Simulation summary

InGaZnO4 (space group P2/m), F on O's site next to Mg on Zn's site, an ordered alloy / hybrid DFT (HSE06) / net spin moment at charge +1: 0 μ_B
CaZn8 (space group I4/mmm) / DFT (r2SCAN) / Fermi-level density of states: 0.27 per eV per atom
cubic Mg$_{2}$VO$_{4}$ (space group Fd-3m), Pt at the vanadium position ($\mathrm{Pt_{V}}$), 1 in 4 / DFT (r2SCAN) / electronic density of states near the Fermi level (within about 0.4 eV): 0.206 states/eV per atom / spin polarization ratio near the Fermi energy: 21.81 % / total magnetic moment per cell: 4.935 μ_B / maximum spin magnetic moment on a single atom: 1.479 μ_B
pyrochlore neodymium zirconate / rev-vdW-DF2 / cell length a: 10.707 Å [measured: a = 10.683 Å (cubic pyrochlore, 300 K, powder x-ray diffraction)]
rhombohedral Co$_{3}$Sb$_{4}$O$_{6}$F$_{6}$ (space group R3) / r2SCAN+U / formation energy per atom: -1.91 eV atom⁻¹
ordered inverse spinel manganese orthotitanate / PBEsol+DMFT at 600 K / magnetic-ion PDOS normalized to the total DOS at the poorer DMFT gap edge (0 when the gap is absent or determined by a wide band): 2 %
tetragonal Rb$_{2}$PuO$_{4}$ (space group I4/mmm) / DFT (r2SCAN) / ab-plane hole mass: 8.2 m0
tetragonal WZnAl$_{2}$ (space group I-4m2), -2% biaxial strain in the (001) plane / SOGGA / minimum optical phonon frequency ω$_{min}$ at the Γ point (imaginary modes negative): 138.4 cm-1
monoclinic YSb$_{3}$S$_{6}$ (space group P2$_{1}$/m) / hybrid DFT (HSE06) / calculated band gap: 1.52 eV
amorphous SiO$_{2}$/predominantly crystalline HfO$_{2}$ with an oxide layer of bismuth at 10.9×10¹⁴ cations/cm² / r2SCAN with HSE06's opening (remark: a learned potential made the glass; this method failed its lab check) / calculated E$_{g}$(slab): 3.928 eV
wülfingite (zinc hydroxide), at 300 K / DFT (r2SCAN) / frequency below which phonons contribute 50% of κ$_{L}$: 44 cm-1 / frequency below which phonons contribute 90% of κ$_{L}$: 86 cm-1
rhombohedral Nb$_{2}$Os$_{3}$Sn$_{2}$ (space group R3m) / DFT (PBEsol) / median of the optical transition energies: 2.568 eV
orthorhombic Li$_{5}$YS$_{4}$ (space group Immm) / DFT (r2SCAN) / density ρ: 2.26 g/cm^3 / formation energy ΔE$_{cp}$ relative to the most competing phases: 44 meV atom⁻¹ / atomization energy per atom: 4.09 eV atom⁻¹
a-Sb$_{28}$Ge$_{22}$Si$_{20}$Te$_{30}$ / r2SCAN+rVV10 (remark: a learned potential made the glass; this method failed its lab check; its conductivities tend to be low) / κ$_{AF}$(300 K): 0.156 W/(m·K) / heat diffusivity at 300 K: 0.120 mm²/s
Sc4GaTe3 (space group P2/c) / DFT (r2SCAN) / formation energy per atom: -1.17 eV atom⁻¹
cubic MgPdCu$_{4}$ (space group F-43m) / DFT (r2SCAN) / palladium 4d density of states at the Fermi energy per eV per palladium atom: 0.23 / copper 3d density of states at the Fermi energy per eV per copper atom: 0.12